monoclinic Al2Mo3O12 was studied in RPBE, where its atomic volume equals 16.3 Å³/atom. Sc2SbS5 [P-1] was studied in r²SCAN+rVV10, where its atomic volume equals 22.6 Å³/atom. Within optPBE-vdW, RhCu11 [C2/m] is found to have an atomic volume of 12.4 Å³/atom. La2NiIn [P4/mmm] was studied in r2SCAN meta-GGA, where its atomic volume equals 26.3 Å³/atom. Experimentally, unstrained CdO (Fm-3m) has a volume of 12.94 Å³/atom (diffraction). CdO [Fm-3m] (under uniaxial strain of -2.4% in the [001] direction) was studied in DFT (PBEsol), where its atomic volume equals 12.8 Å³/atom. Li3Zn2Be2Al3S10 [P1] was studied in r2SCAN meta-GGA, where its atomic volume equals 18.5 Å³/atom. Within MS-B86bl, TiCu4Al [F-43m] is found to have an atomic volume of 13.0 Å³/atom. Within r2SCAN meta-GGA, L12 CrPd3 is found to have an atomic volume of 14.8 Å³/atom.